DFT results

[r²SCAN] CsPb₃O₆ (C2/m), spin-restricted: mean atomic volume = 21.0 Å3/atom
[PET-OMat-S (machine-learned potential)] antifluorite Li₂Se (Fm3̄m): average κ_L at 300 K = 8.571 W m-1 K-1, average lattice thermal conductivity of the isotopically pure crystal at 300 K = 9.184 W m-1 K-1
[r²SCAN] Ru4Pt4Sb (Cmmm): ρ_calc = 15.19 g cm⁻³, ΔE vs. competing phases = 38 meV/atom, cohesive energy per atom = 5.70 eV/atom, density of states at the Fermi level = 0.66 per eV per atom
[GGA-PBE] cubic SrF2 (Fm-3m): mean atomic volume = 16.8 Å3/atom; vs experiment: volume = 16.26 Å³/atom (diffraction)
[r²SCAN+rVV10, averaged at 300 K] Sr3H4S5 (P-3m1): average hole effective mass = 1.56 m_0
[HSE] Sr2ZrTiO6 (I4/m): calculated minimum direct energy gap = 4.285 eV
[PBE+U] ZnVO3 (Cmcm): ρ_calc = 3.79 g cm⁻³
[PBE+D3(BJ)] Mo4S3Se3Te2 (Pm), -3% biaxial strain in the (001) plane, other dimensions held: calculated energy gap = 0.56 eV
[PET-MAD-S 1.6 (machine-learned potential)] (110)-oriented ZrTi₄N₅ surface (I4/mmm), film thickness 6.4 Å: surface energy per unit area = 1.29 J/m²
[r²SCAN] SnSi₁₀N₁₂ (I4̄3m): ρ_calc = 3.42 g cm⁻³, cohesive energy per atom = 5.76 eV/atom
[r²SCAN] CsLi2TlI4 (P-4m2): ρ_calc = 4.68 g cm⁻³, ΔE vs. competing phases = 27 meV/atom, cohesive energy per atom = 2.67 eV/atom
[GGA-PBE] B2 ScPt (Pm-3m): mean atomic volume = 18.0 Å3/atom; vs experiment: volume = 17.45 Å³/atom (diffraction)
[r²SCAN] K2Li2(SeO3)(SeO4) (Pc): ΔE vs. competing phases = 39 meV/atom
[r²SCAN with spin-orbit coupling] NaPbSbS₃ (Cm): single-axis share of the spin texture at the conduction band minimum in r²SCAN = 60 %, r2SCAN spin splitting at the conduction band minimum = 43 meV, r2SCAN spin splitting at the valence band maximum = 31 meV, Rashba coupling strength α_R at the bottom of the conduction band in r2SCAN = 0.81 eV Å, valley splitting energy at the top of the valence band with the r2SCAN meta-GGA = 0.000 meV
[r²SCAN] γ-MnO2 (C2/m): mean atomic volume = 9.6 Å3/atom; vs experiment: volume = 9.73 Å³/atom (diffraction)
[r²SCAN] CaIrO3-type NaZnF₃: E_f = -2.76 eV/atom; vs experiment: NaZnF3 (Pnma): formation enthalpy = -1341 kJ/mol (powder, 298 K, quantitative DTA of the reaction NaF + ZnF2)
[LDA] Sn in Ge(001) under +0.3% strain exposed to Te at Δμ_Te = −0.42 eV: surface energy (E_surf) = 0.878 J/m², surface stress (mean) = -0.327 N/m, distance to the nearest boundary in the phase diagram = 0.18 eV, ΔE (segregation) = -0.538 eV
[linear response in PBEsol] Re2AlSi2 (I4/mmm): λ_ep = 0.46
[r²SCAN] (310)-oriented Pd₃Bi₂S₂ surface (I2₁3): surface energy per unit area = 0.66 J/m²
[GGA-PBEsol] hexagonal La2O2S (P-3m1) (remark: without LO-TO splitting): ω_max(Γ) = 404 1/cm
[r²SCAN] Th2N2Se (P-3m1): ρ_calc = 9.32 g cm⁻³, ΔE vs. competing phases = -305 meV/atom, cohesive energy per atom = 7.00 eV/atom; vs experiment: density = 9.43 g/cm³ (Ce2O2S type, X-ray density, X-ray diffraction)
[r²SCAN+rVV10] (001)-oriented LuOAt surface (P4/nmm): surface ionisation potential from a semi-local functional = 5.53 eV, surface electron affinity at the semilocal level = 2.64 eV
[r²SCAN+rVV10] Ba₂CrMn₃P₄ (P4₂/mcm): ρ_calc = 4.94 g cm⁻³, ΔE vs. competing phases = 10 meV/atom, cohesive energy per atom = 4.27 eV/atom, density of states at the Fermi level = 0.24 per eV per atom
[r²SCAN] Cr₃O₈ (P3̄): calculated E_g^dir = 0.58 eV